r²SCAN+rVV10 shifted to the HSE06 gap run on SnPb₃Te₄ (P4/mmm) finished: long-wavelength refractive index = 5.13, ε∞ = 26.3, refractive index at 589 nm = 6.93, optical birefringence (λ → ∞) = 0.030, Δn(589 nm) = 1.099, E_onset (direct absorption, α = 1/μm) = 0.93 eV [measured: Sn0.25Pb0.75Te (alloy, Fm-3m): electronic permittivity = 38 (film, 300 K, infrared reflectivity)]
r²SCAN+rVV10 shifted to the HSE06 gap run on RbN₂H₆Br (C2/c) finished: long-wavelength refractive index = 1.59, ε∞ = 2.53, refractive index at 589 nm = 1.61, optical birefringence (λ → ∞) = 0.025, Δn(589 nm) = 0.027, Abbe number = 44
r²SCAN shifted to the HSE06 gap run on SnZrKF₇ (Pmna) finished: long-wavelength refractive index = 1.62, ε∞ = 2.62, refractive index at 589 nm = 1.64, optical birefringence (λ → ∞) = 0.018, Δn(589 nm) = 0.020, Abbe number = 39
r²SCAN+rVV10 shifted to the HSE06 gap run on Pa₂SCl₈ (C2/m) finished: long-wavelength refractive index = 1.97, ε∞ = 3.90, refractive index at 589 nm = 2.18, optical birefringence (λ → ∞) = 0.252, Δn(589 nm) = 0.532, E_onset (direct absorption, α = 1/μm) = 2.67 eV
r²SCAN shifted to the HSE06 gap run on BiRaKTeO₆ (P4/nmm) finished: long-wavelength refractive index = 2.10, ε∞ = 4.41, refractive index at 589 nm = 2.18, optical birefringence (λ → ∞) = 0.013, Δn(589 nm) = 0.016, E_onset (direct absorption, α = 1/μm) = 3.81 eV
r²SCAN shifted to the HSE06 gap run on VAg₃Cl₂F₆ (C2/m) finished: long-wavelength refractive index = 2.26, ε∞ = 5.10, optical birefringence (λ → ∞) = 0.425, Δn(589 nm) = 0.666, E_onset (direct absorption, α = 1/μm) = 1.33 eV
r²SCAN shifted to the HSE06 gap run on PuCrZnO₆ (P-31c) finished: long-wavelength refractive index = 2.80, ε∞ = 7.81, refractive index at 589 nm = 2.77, optical birefringence (λ → ∞) = 0.600, Δn(589 nm) = 0.759, E_onset (direct absorption, α = 1/μm) = 1.78 eV
r²SCAN shifted to the HSE06 gap run on SrHf2F10 (C2/c) finished: long-wavelength refractive index = 1.49, ε∞ = 2.23, refractive index at 589 nm = 1.50, optical birefringence (λ → ∞) = 0.014, Δn(589 nm) = 0.015, Abbe number = 95
r²SCAN+rVV10 shifted to the HSE06 gap run on AgC4N3 (Ima2) finished: long-wavelength refractive index = 1.88, ε∞ = 3.53, refractive index at 589 nm = 1.93, optical birefringence (λ → ∞) = 0.359, Δn(589 nm) = 0.396, Abbe number = 23
r²SCAN shifted to the HSE06 gap run on Hg3OCl4 (P213) finished: long-wavelength refractive index = 1.99, ε∞ = 3.95, refractive index at 589 nm = 2.05, Abbe number = 19, E_onset (direct absorption, α = 1/μm) = 3.31 eV, calculated onset energy in excess of the band gap Eg = 0.54 eV [measured: refractive index = 2.001 (at 589 nm)]
r²SCAN shifted to the HSE06 gap run on Cr₂PrRbO₈ (P-3m1) finished: long-wavelength refractive index = 1.86, ε∞ = 3.47, refractive index at 589 nm = 1.93, optical birefringence (λ → ∞) = 0.040, Δn(589 nm) = 0.036, Abbe number = 17
r²SCAN shifted to the HSE06 gap + SOC run on Pb₂B₂S₅ (P4₁2₁2) finished: long-wavelength refractive index = 2.86, ε∞ = 8.19, refractive index at 589 nm = 3.30, optical birefringence (λ → ∞) = 0.092, Δn(589 nm) = 0.171, E_onset (direct absorption, α = 1/μm) = 2.18 eV
r²SCAN shifted to the HSE06 gap run on PdNa₆Cl₈ (Fm-3m) finished: long-wavelength refractive index = 1.67, ε∞ = 2.79, refractive index at 589 nm = 1.71, E_onset (direct absorption, α = 1/μm) = 2.71 eV, calculated onset energy in excess of the band gap Eg = 0.12 eV, E_onset (direct absorption, α = 10/μm) = 2.87 eV
r²SCAN shifted to the HSE06 gap run on PtLi₂PoO₆ (Pnn2) finished: long-wavelength refractive index = 2.53, ε∞ = 6.42, refractive index at 589 nm = 3.10, optical birefringence (λ → ∞) = 0.489, Δn(589 nm) = 0.937, E_onset (direct absorption, α = 1/μm) = 1.90 eV
r²SCAN+rVV10 shifted to the HSE06 gap run on TcLiKCl₆ (P-31c) finished: long-wavelength refractive index = 1.83, ε∞ = 3.36, refractive index at 589 nm = 1.89, optical birefringence (λ → ∞) = 0.021, Δn(589 nm) = 0.030, Abbe number = 17
r²SCAN shifted to the HSE06 gap run on Fr₂GeB₄O₉ (C2) finished: long-wavelength refractive index = 1.63, ε∞ = 2.65, refractive index at 589 nm = 1.64, optical birefringence (λ → ∞) = 0.027, Δn(589 nm) = 0.028, Abbe number = 71
r²SCAN+U shifted to the HSE06 gap run on UCuTl₂Br₈ (P2/m) finished: long-wavelength refractive index = 2.25, ε∞ = 5.08, refractive index at 589 nm = 1.82, optical birefringence (λ → ∞) = 0.782, Δn(589 nm) = 0.854, E_onset (direct absorption, α = 1/μm) = 1.33 eV
r²SCAN shifted to the HSE06 gap run on RhMgBa₃O₆ (R-3c) finished: long-wavelength refractive index = 2.29, ε∞ = 5.24, optical birefringence (λ → ∞) = 0.415, Δn(589 nm) = 0.983, E_onset (direct absorption, α = 1/μm) = 1.70 eV, calculated onset energy in excess of the band gap Eg = 0.13 eV
r²SCAN+rVV10 shifted to the HSE06 gap run on C₁₁H₁₁CuNO₇ (P-1) finished: long-wavelength refractive index = 1.79, ε∞ = 3.21, refractive index at 589 nm = 1.85, optical birefringence (λ → ∞) = 0.451, Δn(589 nm) = 0.519, Abbe number = 19
r²SCAN shifted to the HSE06 gap run on Ta₄SrO₁₁ (P6₃22) finished: long-wavelength refractive index = 2.09, ε∞ = 4.37, refractive index at 589 nm = 2.14, optical birefringence (λ → ∞) = 0.066, Δn(589 nm) = 0.073, Abbe number = 29
r²SCAN+rVV10 shifted to the HSE06 gap run on Ag3NpCl7 (Cm) finished: long-wavelength refractive index = 1.93, ε∞ = 3.72, refractive index at 589 nm = 2.04, optical birefringence (λ → ∞) = 0.036, Δn(589 nm) = 0.060, E_onset (direct absorption, α = 1/μm) = 2.35 eV
r²SCAN shifted to the HSE06 gap run on Ba2AmTiO6 (Fm-3m) finished: long-wavelength refractive index = 2.17, ε∞ = 4.72, refractive index at 589 nm = 2.25, Abbe number = 19, E_onset (direct absorption, α = 1/μm) = 2.92 eV, calculated onset energy in excess of the band gap Eg = 0.27 eV
r²SCAN shifted to the HSE06 gap run on K₂B₁₂F₁₂·2H₂O (P2₁/c) finished: long-wavelength refractive index = 1.56, ε∞ = 2.42, refractive index at 589 nm = 1.57, optical birefringence (λ → ∞) = 0.006, Δn(589 nm) = 0.006, Abbe number = 55
r²SCAN+rVV10 shifted to the HSE06 gap run on Tl2SrNb2O7 (C2/m) finished: long-wavelength refractive index = 2.31, ε∞ = 5.33, refractive index at 589 nm = 2.40, optical birefringence (λ → ∞) = 0.150, Δn(589 nm) = 0.173, E_onset (direct absorption, α = 1/μm) = 4.05 eV